First-principles data

r2SCAN+rVV10 gives Sr3SnN [P63/mmc] a computed band gap of 0.00 eV.
PBEsol predicts that CdZn4Se5 [I4/mmm] (fixed PbZn4Se5 cell) has a computed band gap of 0.00 eV. Experimentally, Cd0.2Zn0.8Se (alloy, zincblende, F-43m) has a band gap of 2.37 eV (film, 300 K, spectroscopic ellipsometry).
HISS gives BaLu2ZnSe5 [I4/mcm] a computed band gap of 1.75 eV.
mBJ gives TlSeO2F [P21/m] (fixed KSeO2F cell) a computed band gap of 3.00 eV.
r2SCAN gives PuTiF7 [P21] a computed band gap of 0.47 eV.
HSE06 gives In2Al6As6BiSb [Cm] (+1.5% shear strain between [100] and [010]) a computed band gap of 0.76 eV.
r2SCAN gives Y6PdS4 [Cmcm] a computed band gap of 0.00 eV.
HSE06 predicts that RuRhTe4 [P21/c] has a computed band gap of 0.00 eV.
r2SCAN predicts that Co2Sn3Te3 [R-3] has a computed band gap of 0.73 eV.
MS0 predicts that Rb2CsIrO6 [Fm-3m] has a computed band gap of 0.68 eV.
HISS predicts that Y3IrAl3SnGe [P-6] (uniaxial ε_[11-20] = +1.5%, ε⊥ = 0) has a computed band gap of 0.00 eV.
MS-B86bl predicts that W2MoCo3 [Pmm2] has a computed band gap of 0.00 eV.
HSE06 gives BaLa2ScO5 [Immm] a computed band gap of 0.00 eV.
r2SCAN predicts that Ce2YTiN5 [Cmc21] has a computed band gap of 1.30 eV.
r2SCAN predicts that Sn8O5(PO4)2 [C2/m] has a computed band gap of 2.28 eV.
HSE06 predicts that CoCu3Al4 [P4/mmm] has a computed band gap of 0.00 eV.